Simulation summary

| compound | symmetry | case | method | result | experiment |
|---|---|---|---|---|---|
| SrCuSeF | P4/nmm | - | r²SCAN | electron band mass 0.30 m_0 | - |
| Sr2ZnTeS5 | Cmc21 | - | r²SCAN | powder SHG coefficient 44.4 pm/V; largest second-harmonic generation d coefficient for all-parallel polarisations 76.7 pm/V; nonlinear optical Miller delta δ$_M$ 0.131 pm/V | - |
| Ti$_3$Ag | Pm$\bar{3}$n | -2% (001) biaxial strain | HISS | volume per atom 16.3 Å³/atom | unstrained Ti3Ag (P4/mmm): volume = 17.31 Å³/atom (diffraction) |
| rhombohedral MoS$_2$(0001)/BiNbO$_4$(010) heterojunction | - | - | r2SCAN+rVV10 with HSE06 band edges | valence band step from the substrate to the film 0.15 eV; conduction band step from the substrate to the film -2.58 eV | - |
| FeScIrO$_6$ | P$\bar{3}$1c | T = 600 K | r2SCAN+U | lattice heat conductivity 2.8 W/m-K; k$_L$ (no isotope scattering) 2.8 W/m-K; lattice thermal conductivity at a crystallite size of 100 nm 2.3 W/m-K; lattice thermal diffusivity 0.79 mm²/s; C$_V$ 3.53 MJ/(m³ K); mode-heat-capacity-weighted average anharmonic linewidth as a percentage of frequency 4.8 | - |
| Zr$_3$SiO$_8$ | I$\bar{4}$2m | - | r²SCAN | rigidity modulus 40 GPa; Young modulus 114 GPa | - |
| Ba$_2$In$_3$Bi$_5$ | Ibam | - | r2SCAN+rVV10 | partial DOS of Ba 5d states at E$_F$ per eV and Ba atom 0.24; partial DOS of In 5s states at E$_F$ per eV and In atom 0.11; partial DOS of In 5p states at E$_F$ per eV and In atom 0.18; partial DOS of Bi 6s states at E$_F$ per eV and Bi atom 0.037; partial DOS of Bi 6p states at E$_F$ per eV and Bi atom 0.33 | - |
| Ir$_2$Si$_3$ | P6$_3$/mmc | - | G0W0 from r2SCAN | τ$_e$ at 2 eV (G₀W₀) 10.7 fs; inelastic mean free path (IMFP) of 2 eV electrons from G₀W₀ 8.1 nm; inelastic mean free path (IMFP) of 5 eV electrons from G₀W₀ 1.9 nm; inelastic lifetime τ of 2 eV holes in the G0W0 approximation 10.4 fs; hole IMFP at 2 eV (G0W0) 2.6 nm | - |
| ZnGa2TiO6 | Cm | - | r²SCAN | formation enthalpy -2.37 eV/atom | - |
| CF$_5$NS$_2$ | P$\bar{1}$ | P = 4 GPa | r2SCAN+D3(BJ) | lowest zone-centre optic mode frequency (negative when imaginary) 61.74 cm-1 | - |
| ScZr$_5$N$_4$ | C2/m | - | r²SCAN | ⟨V$_{Bader}$⟩(Sc) 9.0 Å^3; ⟨V$_{Bader}$⟩(Zr) 16.8 Å^3; ⟨V$_{Bader}$⟩(N) 13.0 Å^3 | - |
| La$_2$AuAl$_2$ | C2/m | - | r²SCAN | DOS at the Fermi level 0.79 per eV per atom | - |
| CrPSe$_4$ | P$\bar{1}$ | - | r2SCAN+rVV10 | ΔE$_{hull}$ 51 meV per atom; cohesive energy of the solid 3.39 eV/atom; volumetric mass density 4.40 g cm⁻³ | - |
| PaP2S6 | P42/m | - | r2SCAN+rVV10 | calculated energy gap 0.58 eV | - |
| SrSnO$_3$ | R$\bar{3}$c | - | r²SCAN | DOS effective mass m$_d$* of the conduction band 0.34 m_0; effective DOS N$_c$ (T = 300 K) 5.1e+18 cm⁻³; energy separation to the next conduction band 3.64 eV; m$_h$* 1.8 m_0; hole DOS effective mass 4.3 m_0; effective density of states for holes at T = 300 K 2.3e+20 cm⁻³ | - |
| Hf$_2$ZrCoCu$_2$Al$_3$ | Amm2 | (010) surface, film thickness 16.7 Å | PET-OMat-S (machine-learned potential) | γ$_{surf}$ 1.85 J/m^2 | - |